Y2CuZn4Al3 [P-4m2, tetragonal] by r²SCAN → principal component of the electric field gradient at the yttrium site 3.82 ×10²¹ V/m², asymmetry parameter of the electric field gradient at Y 0.32, principal component of the electric field gradient at the copper site -0.65 ×10²¹ V/m², asymmetry parameter of the electric field gradient at Cu 0.00, Cu quadrupolar coupling magnitude 3.44 MHz, max. NQR freq. (Cu) 1.72 MHz
YMgPd4Ga2 [P4/mmm, tetragonal] by r²SCAN → principal component of the electric field gradient at the yttrium site 0.18 ×10²¹ V/m², asymmetry parameter of the electric field gradient at Y 0.00, principal component of the electric field gradient at the magnesium site 0.40 ×10²¹ V/m², asymmetry parameter of the electric field gradient at Mg 0.00, Mg quadrupolar coupling magnitude 1.91 MHz, max. NQR freq. (Mg) 0.572 MHz
CrRuZn [I4mm] by r²SCAN → principal component of the electric field gradient at the chromium site -0.80 ×10²¹ V/m², asymmetry parameter of the electric field gradient at Cr 0.00, Cr quadrupolar coupling magnitude 2.92 MHz, max. NQR freq. (Cr) 1.46 MHz, principal component of the electric field gradient at the ruthenium site -4.68 ×10²¹ V/m², asymmetry parameter of the electric field gradient at Ru 0.00
ZnTi3N2 [P63/mmc, hexagonal] by r²SCAN → principal component of the electric field gradient at the zinc site -9.10 ×10²¹ V/m², asymmetry parameter of the electric field gradient at Zn 0.00, Zn quadrupolar coupling magnitude 26.8 MHz, max. NQR freq. (Zn) 8.05 MHz, principal component of the electric field gradient at the nitrogen site 0.34 ×10²¹ V/m², asymmetry parameter of the electric field gradient at N 0.00
Sr4Sb2O [P21/m, monoclinic] by r²SCAN+rVV10 → principal component of the electric field gradient at the oxygen site -0.82 ×10²¹ V/m², asymmetry parameter of the electric field gradient at O 0.11, O quadrupolar coupling magnitude 0.507 MHz, max. NQR freq. (O) 0.152 MHz
Ti2Ni9Ga [P4/mmm, tetragonal] by r²SCAN → principal component of the electric field gradient at the titanium site 0.27 ×10²¹ V/m², asymmetry parameter of the electric field gradient at Ti 0.00, Ti quadrupolar coupling magnitude 1.62 MHz, max. NQR freq. (Ti) 0.348 MHz, principal component of the electric field gradient at the gallium site 0.19 ×10²¹ V/m², asymmetry parameter of the electric field gradient at Ga 0.00
Y2Ni6Ge3 [P-62m, hexagonal] by r²SCAN → principal component of the electric field gradient at the yttrium site 2.02 ×10²¹ V/m², asymmetry parameter of the electric field gradient at Y 0.01, principal component of the electric field gradient at the germanium site 3.35 ×10²¹ V/m², asymmetry parameter of the electric field gradient at Ge 0.33, Ge quadrupolar coupling magnitude 15.9 MHz, max. NQR freq. (Ge) 2.63 MHz
Cu3Ag [C2/m] by r²SCAN → principal component of the electric field gradient at the silver site 0.54 ×10²¹ V/m², asymmetry parameter of the electric field gradient at Ag 0.71
RbC6HO4Cl2·2H2O [P21/c] by r²SCAN+rVV10 → principal component of the electric field gradient at the rubidium site 3.61 ×10²¹ V/m², asymmetry parameter of the electric field gradient at Rb 0.43, Rb quadrupolar coupling magnitude 11.7 MHz, max. NQR freq. (Rb) 6.01 MHz
delafossite copper(I) aluminate [R-3m, rhombohedral] by r²SCAN → principal component of the electric field gradient at the copper site -7.53 ×10²¹ V/m², asymmetry parameter of the electric field gradient at Cu 0.00, Cu quadrupolar coupling magnitude 40.0 MHz, max. NQR freq. (Cu) 20.0 MHz, principal component of the electric field gradient at the aluminum site 0.96 ×10²¹ V/m², asymmetry parameter of the electric field gradient at Al 0.00; vs measured: quadrupole coupling 56.24 MHz (for Cu, for ⁶³Cu, at 298 K, by nuclear quadrupole resonance)
V3Mn4Ge [Pmmm, orthorhombic] by r²SCAN → principal component of the electric field gradient at the germanium site 5.54 ×10²¹ V/m², asymmetry parameter of the electric field gradient at Ge 0.03, Ge quadrupolar coupling magnitude 26.2 MHz, max. NQR freq. (Ge) 4.37 MHz
Ti2OsPtSb2 [I-42d] by r²SCAN → principal component of the electric field gradient at the titanium site -2.07 ×10²¹ V/m², asymmetry parameter of the electric field gradient at Ti 0.93, Ti quadrupolar coupling magnitude 12.3 MHz, max. NQR freq. (Ti) 2.40 MHz, principal component of the electric field gradient at the antimony site -7.69 ×10²¹ V/m², asymmetry parameter of the electric field gradient at Sb 0.85
Nb4Sn2C [Pbam] by r²SCAN → principal component of the electric field gradient at the tin site -15.4 ×10²¹ V/m², asymmetry parameter of the electric field gradient at Sn 0.27, principal component of the electric field gradient at the carbon site -0.35 ×10²¹ V/m², asymmetry parameter of the electric field gradient at C 0.29
C6H4Cl5NSTe2 [P-1, triclinic] by r²SCAN+rVV10 → principal component of the electric field gradient at the nitrogen site -4.36 ×10²¹ V/m², asymmetry parameter of the electric field gradient at N 0.14, N quadrupolar coupling magnitude 2.15 MHz, max. NQR freq. (N) 1.69 MHz, principal component of the electric field gradient at the sulfur site 9.73 ×10²¹ V/m², asymmetry parameter of the electric field gradient at S 0.33
C18H15F4IrNO [P-1, triclinic] by r²SCAN+rVV10 → principal component of the electric field gradient at the nitrogen site -8.18 ×10²¹ V/m², asymmetry parameter of the electric field gradient at N 0.27, N quadrupolar coupling magnitude 4.04 MHz, max. NQR freq. (N) 3.31 MHz, principal component of the electric field gradient at the oxygen site -1.88 ×10²¹ V/m²
Cu3Ga2(SeO3)6 [P21/c] by r²SCAN+U → principal component of the electric field gradient at the gallium site 3.24 ×10²¹ V/m², asymmetry parameter of the electric field gradient at Ga 0.19, Ga quadrupolar coupling magnitude 13.4 MHz, max. NQR freq. (Ga) 6.73 MHz